Computed values

Measurements on ScAuSn (F-43m) find a volume of 22.04 Å³/atom (diffraction). We ran rSCAN on MgAgAs-type ScAuSn and found that its volume per atom is 23 Å³ per atom. Experiment gives RbO3Cl (R3m) a volume of 17.51 Å³/atom (diffraction). We ran DFT (r2SCAN) on RbO3Cl in R3m and found that its volume per atom is 17 Å³ per atom.